Calculated properties

With r²SCAN, we obtain for CuAlSeS (I212121) an ε_inf of 6.47, an ionic part of the relative permittivity of 1.96, a refr. index of 2.54, a birefringence Δn of 0.009, a normal-incidence reflectivity from ε∞ of 0.190 and a clamped-ion polarisability of 12.3 Å³ per formula unit.
With PBEsol, we obtain for ullmannite-type IrSbSe (P213, no. 198) a one-third of the trace of the high-frequency dielectric tensor of 18.28, a n∞ (orientational average) of 4.275 and a birefringence n∥ − n⊥ relative to the optic axis of 0.000.
Calculations on tetragonal SrMgBi2 (I4/mmm, no. 139) with r²SCAN+rVV10 yield an unscreened free-carrier plasma energy ħω_p of 4.08 eV, a minimum unscreened plasma energy over polarizations of 0.32 eV, a lowest volume plasmon energy Ep of 1.71 eV, an optical transparency window width ΔE above the plasmon of 0.00 eV, a total solar absorptance of an opaque surface of 52 % and a T_vis of a 10 nm film of 49 %.
With PBE+U, we obtain for hexagonal YMnO3 (yttrium manganite) (P63cm, no. 185) a V/N of 13 Å^3/atom. Experimentally, it has a volume of 12.49 Å³/atom (diffraction).
With r²SCAN+rVV10 with HSE06 band edges, we obtain for Zr on La's site in La2S3 (Pnma) (site 4c at 0.26 0.25 0.96) a charge-state transition level (+1/0) referenced to the VBM of 1.71 eV and a charge-state transition level (+1/0) under the CBM of 0.02 eV.
Calculations on a vacancy on the zinc sublattice (V_Zn) in monoclinic Sr2ZnBiP (P21/m, no. 11) with r²SCAN+rVV10 with HSE06 band edges yield a charge-state transition level (0/-1) referenced to the VBM of 0.12 eV, a charge-state transition level (0/-1) under the CBM of 0.72 eV, a charge-state transition level (-1/-2) referenced to the VBM of 0.30 eV and a charge-state transition level (-1/-2) under the CBM of 0.54 eV.
With r²SCAN, we obtain for orthorhombic NiCuGa2 (Pnma, no. 62) an ε2^inter(0.5 eV) of 53, an ε2^inter(0.75 eV) of 28, an ε2^inter(1 eV) of 20, an ε2^inter(1.25 eV) of 19, an ε2^inter(1.5 eV) of 20 and an ε2^inter(2 eV) of 27.
With HSE06, we obtain for MnPd (P4/mmm) (at 12 GPa) (remark: not the ground state) a V/N of 14 Å^3/atom. In the lab, MnPd (P4/mmm) at ambient pressure shows a volume of 14.84 Å³/atom (diffraction).
Calculations on a terbium-for-copper substitution in monoclinic Cu2SiTe3 (Cc, No. 9) (site at 0 0.09 0, multiplicity 4, Wyckoff letter a) with r²SCAN+rVV10 with HSE06 band edges (remark: further charges may be stable) yield an E_ZPL (electron capture, initial charge +2) of 0.56 eV, a reorganisation energy λ for electron capture by a centre of charge +2 of 0.29 eV, a ⟨ħω⟩ (e⁻ capture, initial q = +2) of 15 meV, a lower bound on the electron–phonon coupling strength (Huang–Rhys S) for electron capture at defect charge +2 of 19.5 and a classical nonradiative multiphonon (NMP) barrier for electron capture in charge state +2 of 0.06 eV.
With r²SCAN, we obtain for tetragonal La2Pd4ZnP3 (P-4m2, no. 115) a Vzz at the La nucleus of -3.19 ×10²¹ V/m², a quadrupole asymmetry parameter for lanthanum of 0.72, a magnitude of e²qQ/h at the La site of 15.9 MHz, a position of the highest-frequency peak in the lanthanum NQR spectrum of 3.22 MHz, a Vzz at the Zn nucleus of -0.34 ×10²¹ V/m² and a quadrupole asymmetry parameter for zinc of 0.00.
With r²SCAN with HSE06 band edges, we obtain for a vacancy on the sulfur sublattice (V_S) in cubic ordered Mg0.75Zn0.25S (P-43m, no. 215) an unpaired electron number in the q = +2 state of 0.00, an unpaired electron number in the q = +1 state of 1, an unpaired electron number in the q = 0 state of 0.00 and an unpaired electron number in the q = -1 state of 1.
With HSE06, we obtain for monoclinic NaAlSi7P2 (P21/m, no. 11) a calculated lowest direct bandgap of 0.91 eV, a crystal density of 2.29 g/cm^3 and an energy relative to the most stable decomposition products of 27 meV atom⁻¹.
With HSE06 + spin-orbit coupling, we obtain for holes in monoclinic AgIn(SO4)2 (C2/m, no. 12) (remark: The holes are so heavy that they may hop rather than move in bands, which the calculation assumes) a Seebeck coefficient (1e+18 cm⁻³ doping, 300 K) of 777 μV K⁻¹, a Seebeck coefficient (1e+19 cm⁻³ doping, 300 K) of 579 μV K⁻¹, a Seebeck coefficient (1e+20 cm⁻³ doping, 300 K) of 380 μV K⁻¹ and a Seebeck coefficient (1e+21 cm⁻³ doping, 300 K) of 181 μV K⁻¹.
Calculations on triclinic NaV3O7 (P1, no. 1) with HSE06 yield a V/N of 13 Å^3/atom.
Calculations on monoclinic Cu2Sb2Se5 (C2/m, no. 12) with r²SCAN+rVV10 yield an unscreened free-carrier plasma energy ħω_p of 2.42 eV, a minimum unscreened plasma energy over polarizations of 1.74 eV, a lowest volume plasmon energy Ep of 17.23 eV, a total solar absorptance of an opaque surface of 60 %, a T_vis of a 10 nm film of 33 % and a width of the hyperbolic frequency range of 0.00 eV.
Calculations on a titanium dopant on a phosphorus site (Ti_P) in trigonal BaMnP2S8 (P-3, no. 147) (on 1 of 6 sublattice sites) with HSE06 (remark: doubtful: the result may have an error that comes from the set-up or the analysis) yield a calculated maximum bandgap in the neighbourhood of the Fermi energy of 0.715 eV.
Calculations on a Bi2Se3(0001) (R-3m)/ZrO2(111) (Fm-3m) junction with r²SCAN+rVV10 with HSE06 band edges yield an Ev(Bi2Se3) - Ev(ZrO2) of 1.96 eV.
Calculations on trigonal CePdF6 (P-31c, no. 163) with r²SCAN yield a magnetic moment of 0.0 μB/atom.
With r²SCAN + spin-orbit coupling, we obtain for electrons in orthorhombic AgInSe2 (silver indium selenide) (Pna21, no. 33) (remark: The undoped crystal's own electrons and holes change the coefficient by 10 μV/K or more up to 10¹⁸ per cm³ at 900 K, and the second set's often at heavier doping and lower temperature too. Those values hang on the gap, and on giving electrons and holes the same relaxation time. r2SCAN usually makes a gap too narrow. HSE06 gives these bands a gap of 0.99 eV) a Seebeck coefficient (1e+18 cm⁻³ doping, 600 K) of -263 μV K⁻¹ and a Seebeck coefficient (1e+19 cm⁻³ doping, 600 K) of -110 μV K⁻¹.
Calculations on orthorhombic ScPtZn2 (0 1 0) (Pmmn, no. 59) (top layer ScPt, then Zn and, on the other side, top layer Zn, then Zn) with r²SCAN yield a mean E_surf of 1.51 J/m^2 and an average of the principal surface stresses (mean of both faces, tension positive) of 0.6 N/m.
With r²SCAN, we obtain for orthorhombic CaRh2O4 (Pnma, no. 62) an rms displacement of Ca along the a axis at 298 K of 0.073 Å, an rms displacement of Ca along the b axis at 298 K of 0.066 Å, a 298 K rms displacement ⟨u_c²⟩^(1/2) of calcium atoms of 0.074 Å, an rms displacement of Rh along the a axis at 298 K of 0.052 Å, an rms displacement of Rh along the b axis at 298 K of 0.047 Å and a 298 K rms displacement ⟨u_c²⟩^(1/2) of rhodium atoms of 0.050 Å.
With evGW0@r²SCAN, we obtain for trigonal ordered SnTe0.25S1.75 (P3m1, no. 156) ((0001) plane strained biaxially by +3%, remaining dimensions unchanged) a calculated band gap Eg of 1.8 eV.
With r²SCAN, we obtain for rhombohedral Sr2Pd2Ag15 (R-3m, no. 166) a crystal density of 8.93 g/cm^3, an energy relative to the most stable decomposition products of 44 meV atom⁻¹, an energy of cohesion of 3.01 eV/atom and a density of states at the Fermi level of 0.31 per eV per atom.
Calculations on CoPt3Cu2 (Cmmm) with r²SCAN yield a Vzz at the Co nucleus of -4.91 ×10²¹ V/m², a quadrupole asymmetry parameter for cobalt of 0.21, a magnitude of e²qQ/h at the Co site of 49.8 MHz and a position of the highest-frequency peak in the cobalt NQR spectrum of 10.6 MHz.